Computed values

At the AFQMC on the volume (with the RPA's size correction) level, calcite-type InBO3 shows a B_AFQMC of 176 GPa, a volume from auxiliary-field quantum Monte Carlo of 10.41 Å^3/atom and an AFQMC volume correction of -0.8 %. Experiment gives InBO3 (R-3c) a bulk modulus of 158 GPa (synchrotron powder XRD in a diamond anvil cell at room temperature) and a volume of 10.36 Å³/atom (296 K, diffraction).